At the GGA-PBEsol level, As1 In5 Sb4 [Cm] shows a polycrystalline shear modulus in the Voigt-Reuss-Hill approximation of 21.56 GPa, a Hill-averaged Young's modulus of 55.74 GPa, a VRH Poisson's ratio of 0.293, an empirically estimated Vickers hardness of 3.255 GPa, a longitudinal sound velocity v<sub>l</sub> (polycrystalline) of 3.602 km s⁻¹ and a v<sub>t</sub> (polycrystal) of 1.949 km s⁻¹.
At the r²SCAN+rVV10 level, Cl6 Mg1 Sc1 Tl1 [P-31c] shows an electron effective mass of 5.90 mₑ.
According to r²SCAN, Co8 Nb1 [I4/mmm] has a magnetisation μ<sub>0M</sub> of 1.37 T and a spin polarization P at the Fermi energy of -56 %.
According to PET-OMat-S+D3(BJ) (machine-learned potential), C<sub>7</sub>H<sub>5</sub>NO<sub>5</sub> [P-1] (+0.8% biaxial strain parallel to (100)) has an atomic volume of 10 A^3/atom. Experiment gives unstrained C7H5NO5 (P-1) a volume of 10.21 Å³/atom (298 K, diffraction).
At the r²SCAN+rVV10 with HSE06 band edges level, N on S's site in W2SeS3 [Pm] (site 1b at 0.33 0.5 0.24, in the growth that favours it most) shows a formation energy for E<sub>F</sub> in the middle of the band gap of 0.76 eV.
According to r²SCAN, Au1 Mo2 Nb3 [P4/mmm] has a L* value of 83, an a* (CIELAB colour) of -1, a yellowness (b*) of 6 and a C* (CIELAB color) of 6.
At the r²SCAN+U level, Cd2 Fe1 O6 Pu1 [R-3] shows a calculated lowest direct bandgap of 1.56 eV and a calculated E<sub>g</sub> (with SOC) of 1.47 eV.
At the r²SCAN+U level, Bi1 Cu2 O3 [C2/m] shows a current spin polarization of 100 %.